{"formula": "CoP₃ skutterudite", "measured": "volume 14.33 Å³/atom (diffraction)", "xc": "LAK", "volume per atom [Å³ per atom]": 14.7}
{"formula": "ordered BeCd₀.₅Hg₀.₅S₂", "sg": "#82", "xc": "DFT-PBEsol", "volume per atom [Å³ per atom]": 18.7}
{"formula": "La₂Nb₂N₅", "sg": "#12", "xc": "DFT-r2SCAN", "volume per atom [Å³ per atom]": 14.6}
{"formula": "ZrTiMoO6", "sg": "Cm", "xc": "PET-OMat-S (machine-learned potential)", "volume per atom [Å³ per atom]": 11.0}
{"formula": "Fe₂BiSbO₈", "sg": "#71", "xc": "DFT-HSE06", "remark": "not the ground state", "volume per atom [Å³ per atom]": 11.5}
{"formula": "hcp Au", "sg": "P63/mmc", "measured": "volume 17.77 Å³/atom (diffraction)", "xc": "EAM (force field)", "volume per atom [Å³ per atom]": 16.8}
{"formula": "MgV₂Rh₃", "sg": "#123", "xc": "optB88-vdW", "volume per atom [Å³ per atom]": 14.2}
{"formula": "tetragonal perovskite SrZrO₃", "measured": "SrZrO3 (Pnma): volume 13.79 Å³/atom (diffraction)", "xc": "mBEEF", "volume per atom [Å³ per atom]": 14.0}
{"formula": "LaZnSn₂", "sg": "#11", "xc": "DFT-PBEsol", "volume per atom [Å³ per atom]": 25.3}
{"formula": "CaPd₄Bi₂", "sg": "#136", "xc": "DFT-r2SCAN", "volume per atom [Å³ per atom]": 20.8}
{"formula": "Y4PTeSe2", "sg": "P2/m", "xc": "r2SCAN+rVV10", "volume per atom [Å³ per atom]": 24.8}
{"formula": "ordered CsIn₀.₅Ga₀.₅Se₂", "sg": "#5", "xc": "r2SCAN+SOC", "volume per atom [Å³ per atom]": 36.8}
{"formula": "ordered In₀.₅Al₀.₅O", "sg": "#8", "xc": "DFT-r2SCAN", "remark": "doubtful: it relaxed to a cell whose proportions differ from the given one's by over 8%", "volume per atom [Å³ per atom]": 17.0}
{"formula": "ScOF", "sg": "#14", "measured": "volume 11.46 Å³/atom (diffraction)", "xc": "DFT-r2SCAN", "volume per atom [Å³ per atom]": 12.3}
{"formula": "AgZnGaS₃", "sg": "#8", "xc": "DFT-r2SCAN", "volume per atom [Å³ per atom]": 20.9}
{"formula": "Y₃Ga₃Zn₂N₂", "sg": "#166", "xc": "DFT-HSE06", "volume per atom [Å³ per atom]": 19.4}
{"formula": "CFN", "sg": "#44", "xc": "HSE06+D3", "volume per atom [Å³ per atom]": 17.1}
{"formula": "Mg3In5", "sg": "I4/mmm", "xc": "r2SCAN+rVV10", "volume per atom [Å³ per atom]": 23.2}
{"formula": "CaPtSi", "sg": "P213", "xc": "DFT-r2SCAN", "volume per atom [Å³ per atom]": 21.3}
{"formula": "KCaNb₂O₆", "sg": "#65", "xc": "DFT-PBEsol", "volume per atom [Å³ per atom]": 12.5}
{"formula": "Ca2HfO4", "sg": "Pbca", "xc": "DFT-r2SCAN", "volume per atom [Å³ per atom]": 13.8}
{"formula": "CaCeCuS₄", "sg": "#11", "xc": "DFT-r2SCAN", "volume per atom [Å³ per atom]": 20.5}
{"formula": "Mg₂LaYNi₄Ga₄", "sg": "#12", "xc": "DFT-HSE06", "volume per atom [Å³ per atom]": 17.5}
{"formula": "GeSi3O8", "sg": "P-4", "xc": "DFT-r2SCAN", "volume per atom [Å³ per atom]": 15.0}